Simulation summary

crystal & space group & case & theory & remark & result & lab value \\
\hline
orthorhombic Hf2N2Se & Immm, orthorhombic & - & r²SCAN & - & optical permittivity ε_opt 7.49 & - \\
hexagonal KZnBi & P63/mmc, hexagonal & - & r²SCAN & - & density ρ 5.16 g/cm3; ΔE vs. competing phases -38 meV/atom; DOS at the Fermi level 0.018 per eV per atom & - \\
rhombohedral KIO3 & - & - & r²SCAN & - & optical permittivity ε_opt 3.41; frequency of the lowest-lying optic mode at the zone centre 86 1/cm; maximum zone-center phonon frequency with LO-TO splitting 807 1/cm; mean polar phonon frequency 98 1/cm; lattice contribution to the static permittivity 5.9 & - \\
K3Cl7 & C2/m & - & r²SCAN & - & density ρ 1.87 g/cm3; ΔE vs. competing phases 17 meV/atom; cohesive energy 2.55 eV/atom & - \\
monoclinic Ca3Co5O10 & C2/m, monoclinic & - & r2SCAN+U & - & volume 10.7 A^3/atom & - \\
hexagonal LaNiZn & P-62m, hexagonal & - & r²SCAN & - & magnetic moment 0.00 μB/atom & - \\
hexagonal CrI2 & P63/mcm, hexagonal & - & r2SCAN+rVV10 & - & magnetic moment 1.33 μB/atom & - \\
orthorhombic ordered MoSe0.5Te1.5 & Pmn21, orthorhombic & nanosheet, number of layers: 1 & vdW-DF-C09 & - & cleavage energy Ecl 0.47 J m-2 & - \\
rhombohedral Ni2MnMoO6 & R3, rhombohedral & - & a learned potential, on a structure that the potential relaxed and DFT didn't & - & MLIP-relaxed volume (no DFT relaxation) 10.41 A^3/atom; E_f (MLIP energy and geometry, not DFT-relaxed) -1.684 eV/atom; MLP-predicted formation energy with respect to competing phases for a structure relaxed by the MLP only, without DFT 80 meV/atom & - \\
tetragonal HfSiC2 & P-4m2, tetragonal & - & r²SCAN & - & lowest optical phonon frequency at Γ (imaginary shown as negative) 227.4 1/cm & - \\
AuCu3-type ScIn3 & Pm-3m & - & the RPA on formation and cohesion (on PBEsol's orbitals) & from fcc In & RPA formation energy -0.34 eV/atom & - \\
monoclinic Y2Mn4O7 & C2/m, monoclinic & - & r2SCAN+U & - & density ρ 5.11 g/cm3; ΔE vs. competing phases 77 meV/atom & - \\
cubic ZrMnCoNi & F-43m, cubic & - & GGA-PBEsol & - & phonon-limited electrical resistivity at 300 K in the lowest-resistivity direction 32.51 micro-ohm cm; average transport spin polarization P (phonon scattering only) 16 %; unsigned mean current spin polarisation with phonon scattering alone 16 %; largest phonon-limited transport spin polarisation along any direction 16 % & - \\
VO(OH) & Cmc21 & - & r2SCAN+rVV10 & - & E_f -2.08 eV/atom & - \\
rhombohedral Ti5Sn2C4 & R-3m, rhombohedral & - & r²SCAN & - & E_f -0.80 eV/atom & - \\
Pt2Si & I4/mmm & - & PET-MAD-S 1.6 (machine-learned potential) & doubtful & lowest optical phonon frequency at Γ (imaginary shown as negative) 154.3 1/cm & - \\
Na2BeSiO4 & I-4 & temperature: 300 & Boltzmann equation in PET-MAD, on a structure that the potential relaxed and DFT didn't & - & average phonon thermal conductivity at 300 K from Boltzmann transport with an ML potential 4.39 W m-1 K-1; κL along the highest-κL direction (BTE, MLIP, 300 K) 4.80 W m-1 K-1; lattice thermal conductivity along the least conductive direction at 300 K (BTE, machine-learned potential) 3.57 W m-1 K-1; κph anisotropy ratio (max/min, 300 K, MLFF + BTE) 1.34; directionally averaged lattice thermal conductivity κL of the isotopically pure crystal at 300 K from the phonon BTE with an ML potential 4.39 W m-1 K-1; MLIP-BTE average phonon linewidth normalized by frequency at 300 K 4.1 % & - \\
PbSnW2O8 & C2 & - & r2SCAN+rVV10 & - & calculated band-gap energy 2.78 eV & - \\
α-Ga4GeO8 & - & - & r²SCAN & - & E_f -2.02 eV/atom & - \\
triclinic Mn3CrO8 & P1, triclinic & - & r2SCAN+U & - & density ρ 4.73 g/cm3 & - \\
tetragonal NaLaBe4N4 & I422, tetragonal & - & r²SCAN & - & volume 11.1 A^3/atom & - \\
LuCuO2 & P63/mmc & - & r2SCANh & - & volume 14.5 A^3/atom & - \\
half-Heusler TiIrAs & - & - & GGA-PBE & - & E_f -0.82 eV/atom & - \\
LaIrZnGeSb & P4/nmm & - & r²SCAN & - & ΔE vs. competing phases 64 meV/atom; DOS at the Fermi level 0.33 per eV per atom & - \\
tetragonal LaNi2Ge2 & P4/nmm, tetragonal & - & r²SCAN & - & volume 17.1 A^3/atom & - \\
monoclinic GaAlO3 & - & - & r²SCAN & - & ΔE vs. competing phases 2 meV/atom & - \\
orthorhombic Tl3NiCl5 & Cmcm, orthorhombic & - & r2SCAN+U & - & calculated band-gap energy 2.75 eV & - \\
tetragonal Li2ZrWN4 & I-4, tetragonal & - & r²SCAN & - & density ρ 5.39 g/cm3; ΔE vs. competing phases 78 meV/atom; cohesive energy 5.54 eV/atom & - \\
tetragonal MgV2O4 & I41/amd, tetragonal & - & r²SCAN & - & spontaneous magnetization 0.00 T & - \\
lonsdaleite Ge & - & - & GGA-PBEsol & - & unit cell dimension a 3.998 Å; cell parameter along the c axis 6.584 Å; density ρ 5.292 g/cm3; ⟨dNN⟩ 2.452 Å & Ge (P63/mmc): a = 3.986, c = 6.577 Å (nanostructure, synchrotron X-ray diffraction); Ge (cubic, Fd-3m): density = 5.33 g/cm³ (298 K) \\
AlB2-type NbB2 & P6/mmm & at 2 GPa & GGA-PBEsol & - & Debye temperature ΘD from the average sound velocity 893.3 K & NbB2 (P6/mmm) at ambient pressure: Debye temperature = 720 K (300 K) \\
rhombohedral CaNiO2 & R-3m, rhombohedral & - & r2SCAN+U & - & E_f -2.21 eV/atom & - \\